First-principles data

HLE17 gives a Se_{O} center (next to 1 Nb) in monoclinic InNbO4 (1 in 16) a calculated largest spacing between adjacent energy levels near the Fermi level of 2.491 eV and a calculated energy gap between occupied and unoccupied states of 2.491 eV.
HSE06 predicts that a neutral Cu_{As} center in K3Cu3As2 in R-3m, #166 (32-atom cell) has a calculated largest spacing between adjacent energy levels near the Fermi level of 0.861 eV and a calculated energy gap between occupied and unoccupied states of 0.861 eV.
DD-RSH-CAM predicts that Zn2AlNO2 in Cmc2_1, #36 has a calculated largest spacing between adjacent energy levels near the Fermi level of 4.499 eV and a calculated energy gap between occupied and unoccupied states of 4.499 eV.
HSE06 gives Sr substituting for Ca (next to 7 Se) in CaAsSe3 in P1 (25% Sr) a calculated largest spacing between adjacent energy levels near the Fermi level of 1.907 eV and a calculated energy gap between occupied and unoccupied states of 1.907 eV.
HSE06 gives ordered Sc0.125In0.75Ga0.125N in C2/m, #12 a calculated largest spacing between adjacent energy levels near the Fermi level of 1.304 eV and a calculated energy gap between occupied and unoccupied states of 1.304 eV.
PBEsol predicts that a neutral Li interstitial in PbVAsO6 in P312 (27-atom cell) (remark: doubtful: the moment doesn't fit the electron count, so bands are partly filled on this k-mesh) has a calculated largest spacing between adjacent energy levels near the Fermi level of 0.400 eV and a calculated energy gap between occupied and unoccupied states of 0.000 eV.
B3LYP gives a Sb_{P} center (site 2 of 2) in MgCu2P2O8 in P1, #1 (1 in 8) (remark: doubtful) a calculated largest spacing between adjacent energy levels near the Fermi level of 3.504 eV.
B3LYP gives stannite-type Cu2ZnSnS4 a calculated largest spacing between adjacent energy levels near the Fermi level of 1.392 eV and a calculated energy gap between occupied and unoccupied states of 1.392 eV.
PBE0 predicts that a Se_{I} center in FrIBrCl in R3m, #160 (1 in 8) (remark: doubtful) has a calculated largest spacing between adjacent energy levels near the Fermi level of 1.994 eV and a calculated energy gap between occupied and unoccupied states of 1.994 eV.
As measured, undoped MgGeO3 (Pbca) has an optical gap of 5.68 eV (polycrystal, 295 K, diffuse reflectance). OFR2 gives an Au_{Mg} center (site 2 of 2) in clinopyroxene MgGeO3 in C2/c, #15 (25% Au) (remark: doubtful) a calculated largest spacing between adjacent energy levels near the Fermi level of 1.047 eV.
HSE12 gives a nanosheet of Sn3S4Se2 a calculated largest spacing between adjacent energy levels near the Fermi level of 2.300 eV and a calculated energy gap between occupied and unoccupied states of 2.300 eV.
HSE06 gives BaMg2P2O8 in R-3, #148 a calculated largest spacing between adjacent energy levels near the Fermi level of 7.446 eV and a calculated energy gap between occupied and unoccupied states of 7.446 eV.
LC-ωPBE+SOC gives ordered Hg0.5Zn0.5Te in P1, #1 a calculated largest spacing between adjacent energy levels near the Fermi level of 4.931 eV and a calculated energy gap between occupied and unoccupied states of 4.931 eV.
HSE06 gives a neutral As_{P} center (site 4 of 4) in In6AlP4As3 in Cm, #8 (42-atom cell) a calculated largest spacing between adjacent energy levels near the Fermi level of 0.976 eV and a calculated energy gap between occupied and unoccupied states of 0.976 eV.
HSE06 predicts that a Mg_{Ge} center in pyrite-type GeN2 (12.5% Mg) has a calculated largest spacing between adjacent energy levels near the Fermi level of 3.147 eV and a calculated energy gap between occupied and unoccupied states of 0.000 eV.
HSE06 gives HfGe3Si2N8 in R3m a calculated largest spacing between adjacent energy levels near the Fermi level of 3.016 eV and a calculated energy gap between occupied and unoccupied states of 3.016 eV.